crystal	symmetry	case	method	remark	ΔE_f [eV atom⁻¹]	experiment
YNiZn11	C2/m	-	DFT-r2SCAN	-	-0.25	-
InSnTe	R-3m	-	r2SCAN+rVV10	doubtful: it includes the strain energy of another functional's geometry	-0.28	-
Rb2PbCdBr6	Fm-3m	-	r2SCAN+rVV10	-	-1.40	-
K2ReCl4F2	I4/mmm	-	r2SCAN+rVV10	-	-1.99	-
Hf3Pd2Pt	P21/m	-	DFT-r2SCAN	-	-0.86	-
La0.625Ca0.375VO3	Pnma	chemically disordered alloy	r2SCAN+U	-	-3.15	-
Na2BeGeSe4	I-4	-	DFT-r2SCAN	-	-0.90	-
Rb2AgFeCl6	I4/m	-	r2SCAN+U+rVV10	-	-1.51	-
TiRhSn	P63/mmc	-	r2SCAN+D3(BJ)	-	-0.67	-
Ba3Rh	Cmcm	-	r2SCAN+rVV10	-	-0.15	-
ZrGe2N4	P-3m1	-	DFT-r2SCAN	-	-0.61	-
CaNb2O6	Pbcn	-	revPBE+D3	-	-2.78	formation enthalpy = -2664 kJ/mol (powder, 298.15 K)
SrNb6O16	Amm2	-	DFT-r2SCAN	-	-2.97	-
Ti2Ru2PtTe	I4/mmm	-	DFT-r2SCAN	-	-0.57	-
ErCuPb	P63mc	-	DFT-r2SCAN	-	-0.49	-
In5N2Sb3	Imm2	-	PET-OMAD-S (machine-learned potential)	-	0.13	-
Ba3Sr2Ca4Mg3Si6O24	P3	-	DFT-r2SCAN	-	-3.26	-
SrSc2In2	P4/mbm	-	DFT-r2SCAN	-	-0.42	-
Ti2ZrMoSe8	C2/m	-	rVV10	-	-0.93	-
rutile-type FeF2	-	-	r2SCAN0	-	-2.90	formation enthalpy = -711.3 kJ/mol (298 K)
L21 TiPd2Sn	-	-	DFT-PBEsol	-	-0.64	-
La2Mg2Rh4B	I4/mmm	-	DFT-r2SCAN	-	-0.57	-
SbInO3	Cm	-	MACE-MPA-0 (machine-learned potential)	-	-1.54	-
Er2Ni2Pb	Cmmm	-	DFT-r2SCAN	-	-0.56	-
La2Pt2O7	Fd-3m	-	DFT-r2SCAN	-	-2.12	-
Fr2FeSe2	Ibam	-	r2SCAN+rVV10	-	-1.00	-
Al3BO6	P21/m	-	DFT-r2SCAN	-	-3.10	-
In2Ga4Sb5P	Cm	-	DFT-r2SCAN	-	-0.22	-
CdAlSbSe	R3m	-	vdW-DF-cx	-	-0.38	-
Ag2CdGeSeTe3	Cm	-	PET-MAD-S 1.6 (machine-learned potential)	-	-0.25	-
ZrAuPdAl	F-43m	-	MS1	doubtful: it includes the strain energy of another functional's geometry	-0.82	-
K2HgF5	C2/c	-	DFT-r2SCAN	-	-2.19	-